Computed values

- alpha-beryllia: r2SCAN meta-GGA V/N 6.9 Å^3/atom [expt.: volume = 6.90 Å³/atom (diffraction)]
- FeCo2 (I4/mmm): r2SCAN meta-GGA V/N 11.2 Å^3/atom
- Zn4PF5 (P1): r2SCAN+rVV10 V/N 13.0 Å^3/atom
- HfSnO4 (Pmn2_1): DFT (PBEsol) V/N 12.3 Å^3/atom